Computed values

Formula & Space group & Case & Functional & V/N [Å3/atom] & lab value \\
\hline
Sr2Mn2OSe2F2 & I4/mmm & - & DFT-r2SCAN & 18.0 & - \\
BaEu2NiO5 & Immm & - & r2SCAN+U & 14.2 & volume 14.24 Å³/atom (diffraction) \\
NbW$_{2}$ intermetallic & I4/mmm & - & DFT-PBEsol & 16.2 & - \\
Cs2Rb5K2Br9 & Amm2 & - & r2SCAN+rVV10 & 44.7 & - \\
rock-salt BaTe & Fm$\bar{3}$m & -1.5% [110] uniaxial strain & DFT-PBEsol & 41.7 & unstrained BaTe (Fm-3m): volume 42.62 Å³/atom (diffraction) \\
AgMgInBr$_{6}$ (silver magnesium indium bromide) & P312 & - & optB86b-vdW & 28.3 & - \\
zinc-blende CdSe & F$\bar{4}$3m & -0.5% isotropic strain within the (001) plane & DFT-PBEsol & 28.0 & unstrained CdSe (P63mc): volume 28.05 Å³/atom (diffraction) \\
CePtGa$_{2}$ intermetallic & Cmcm & - & DFT-r2SCAN & 19.3 & - \\
AsB$_{2}$Sb & P$\bar{4}$m2 & -1.5% isotropic strain within the (001) plane & DFT (LDA) & 14.9 & - \\
tetragonal ordered Ba₀.₅Sr₀.₅HfO₃ & I4̄2m & - & DFT-PBE & 14.4 & - \\
Ca5Ru & I4/m & - & r2SCAN+rVV10 & 35.6 & - \\
cubic antiperovskite Ba$_{3}$OSn & - & - & DFT-PBE & 33.1 & volume 32.34 Å³/atom (diffraction) \\
MoZrN$_{2}$ (molybdenum zirconium nitride) & P4/nmm & - & SevenNet-0 (machine-learned potential) & 11.2 & - \\
S$_{4}$SbTl$_{3}$ & I$\bar{4}$3m & - & HSEsol & 28.0 & S4SbTl3 (P1): volume 27.74 Å³/atom (diffraction) \\
CaTl$_{3}$F (calcium thallium fluoride) & P4/nmm & - & r2SCAN+rVV10 & 24.1 & - \\
hexagonal KZn₄SnAs₂ (potassium zinc tin arsenide) & P6̄m2 & - & DFT-PBEsol & 22.3 & - \\
NaCaSb & P4/nmm & - & r2SCAN+rVV10 & 34.4 & - \\
Nd2CoAlO6 & P21/m & - & r2SCAN+U & 10.7 & - \\
fcc Ir & - & - & DFT-PBEsol & 14.1 & volume 14.15 Å³/atom (diffraction) \\
H$_{3}$Li$_{5}$O$_{4}$ & Ama2 & - & DFT-r2SCAN & 7.8 & - \\
Be & P6$_{3}$/mmc & - & DFT-r2SCAN & 7.9 & volume 8.11 Å³/atom (diffraction) \\
Na$_{8}$Li$_{3}$Au$_{5}$O$_{8}$ (sodium lithium gold oxide) & Amm2 & - & r2SCANh & 16.0 & - \\
rock-salt BrCs & Fm$\bar{3}$m & - & PET-OMAD-S (machine-learned potential) & 46.4 & - \\
HfRh3 & Pm-3m & - & DFT-r2SCAN & 15.0 & volume 14.96 Å³/atom (diffraction) \\